Simulation summary

Ag2AlGaSc2 (Amm2) / HSE06 / mean atomic volume 19 Å^3/atom
Ca7O24TcTi8 (Pm) / r²SCAN / mean atomic volume 11 Å^3/atom
AgCl6Cs2Ru (P-3m1) / r²SCAN+rVV10 / mean atomic volume 27 Å^3/atom
NaIn3P2Te2 (P-4m2) / r²SCAN / mean atomic volume 31 Å^3/atom
AsBiSb2Sc4 (P2/m), under 0.5 GPa pressure / PET-MAD-S 1.6 (machine-learned potential) / mean atomic volume 24 Å^3/atom
PtRh3Sb4Sr2 (P-4m2) / r²SCAN / mean atomic volume 22 Å^3/atom
AsBiSr2Zn (P21/m) / PET-OMAD-S+D3(BJ) (machine-learned potential) / mean atomic volume 29 Å^3/atom
Rb2LiTaTe4 (Fddd) / r²SCAN+rVV10 / mean atomic volume 38 Å^3/atom
Bi2LaMg2 (P-3m1) / r²SCAN / mean atomic volume 31 Å^3/atom
Cd4HgS4Te (Cm) / r²SCAN / mean atomic volume 27 Å^3/atom
Pd9SnBi2 (P4/mmm) / r²SCAN / mean atomic volume 17 Å^3/atom
β-chromium arsenate / r²SCAN+U / mean atomic volume 11 Å^3/atom
As4Cs3H4Rb (P1) / PBEsol (remark: doubtful: it relaxed to a cell whose proportions differ from the given one's by over 8%) / mean atomic volume 27 Å^3/atom
FrAg2F7 (C2/c) / r²SCAN / mean atomic volume 18 Å^3/atom
CsF6Rb2U (R3) / r²SCAN+U / mean atomic volume 24 Å^3/atom
platinum(II) iodide (Cmce) / r²SCAN / mean atomic volume 37 Å^3/atom
Fe6PdPt (Fm-3m), ε_[001] = +0.5%, uniaxial / WC / mean atomic volume 12 Å^3/atom
V12FeSn3 (Pmmm) / r²SCAN / mean atomic volume 14 Å^3/atom
Mg2Pb2S3Se (Pmm2) / WC / mean atomic volume 29 Å^3/atom
Al2BaNbO6 (I-42m), under 6 GPa pressure / CHGNet 0.3.0 (machine-learned potential) / mean atomic volume 11 Å^3/atom
BaMg2Bi2 (P-3m1) / r²SCANh / mean atomic volume 34 Å^3/atom; vs lab value: volume = 33.63 Å³/atom (diffraction)
GaPd2Sc3Zn3 (P-6) / MACE-MPA-0 (machine-learned potential) / mean atomic volume 18 Å^3/atom
Al4Nb3TaV4 (Pmm2) / r²SCAN / mean atomic volume 16 Å^3/atom
MgSSeZn (P1), -1.2% (001) biaxial strain / r²SCAN / mean atomic volume 22 Å^3/atom
Nb2STe2 (P21/m) / r²SCAN / mean atomic volume 23 Å^3/atom
iron carbodiimide (P-6m2) / r²SCAN / mean atomic volume 10 Å^3/atom; vs lab value: FeCN2 (P63/mmc): volume = 10.87 Å³/atom (293 K, diffraction)
SrAuGe3 (I4mm) / r²SCAN / mean atomic volume 22 Å^3/atom
Ca6PdGe2 (P-62m) / r²SCAN / mean atomic volume 28 Å^3/atom
Sn2MoS2Se4 (P3m1) / rev-vdW-DF2 / mean atomic volume 23 Å^3/atom
thenardite-type cadmium orthosilicate / optB86b-vdW / mean atomic volume 13 Å^3/atom
GeIn2NiO6 (R3) / r²SCAN+U / mean atomic volume 11 Å^3/atom
Li24AuNb7O32 (R3m) / r²SCAN / mean atomic volume 9 Å^3/atom